Task: estimate the GW (G0W0@PBE) result for zinc-blende CdTe [#216].
Answer: calculated minimum direct band gap 1.480 eV
Experimentally, it has a band gap of 1.44 eV (β, 300 K).

Task: estimate the GGA-PBEsol result for BiLi$_2$SbS$_4$ [#51] (external pressure of 1.5 GPa).
Answer: mean atomic volume 20 Å³ per atom

Task: estimate the r²SCAN result for RbN$_3$ [#123].
Answer: a-axis lattice constant 3.739 Å, unit-cell parameter c 5.572 Å, density 2.717 g/cm³, mean distance to the closest neighbouring atom 1.660 Å, shortest center-to-vertex distance in the Rb coordination polyhedron 3.093 Å and maximum distance from Rb to its first-shell neighbors 3.093 Å
In experiments on RbN3 (tetragonal F5_2, I4/mcm), the density is 2.787 g/cm³.

Q: What does GGA-PBEsol give for alpha-Ta2C [P-3m1]?
A: The mean atomic volume is 14 Å³ per atom.
As measured, it has a volume of 13.77 Å³/atom (293 K, diffraction).